Calculated properties

| compound | space group | case | measured | functional | cell volume per atom [A^3/atom] |
|---|---|---|---|---|---|
| InCuSc₂O₅ | P3m1 | P = 9 GPa | - | MS1 | 11.4 |
| ScMg₄Sr | F4̄3m | +0.8% axial strain in the [110] direction | - | WC | 26.4 |
| Sn₂ZnPdCa | I4̄m2 | - | - | DFT (r2SCAN) | 22.8 |
| ZrSe₂.₂₅S₀.₇₅ | P2₁/m | chemically disordered alloy | - | r²SCAN+rVV10 | 23.4 |
| HfCoKS₃ | P2₁/m | - | - | DFT (r2SCAN) | 22.1 |
| ZnFe | Pm3̄m | - | - | SCAN | 12.6 |
| MoHfS₃Te | P3m1 | biaxial ε∥ = +1.6%, (0001) plane | - | optPBE-vdW | 23.1 |
| Sc₆AsS₃ | P2₁/m | - | - | DFT (r2SCAN) | 19.7 |
| perovskite-type NbRbO₃ | Amm2 | - | volume = 13.63 Å³/atom (300 K, diffraction) | DFT (r2SCAN) | 13.8 |
| Zr3Fe2Si3 | Cmcm | - | - | DFT (r2SCAN) | 16.0 |
| Sn₂FeCaO₆ | P4₂/nmc | - | - | r²SCAN+U | 11.8 |
| Pt₅PdCr₂ | Pbam | - | - | DFT (r2SCAN) | 14.9 |
| RuRhPtAl3 | Amm2 | - | - | DFT (r2SCAN) | 13.5 |
| Co₂La₂Cl | P6̄m2 | - | - | DFT (r2SCAN) | 23.8 |
| SnAuYS₃ | Pnma | - | - | DFT (r2SCAN) | 24.1 |
| Bi₂Sr₂Ba₂S | I4/mmm | - | - | DFT-LDA | 37.6 |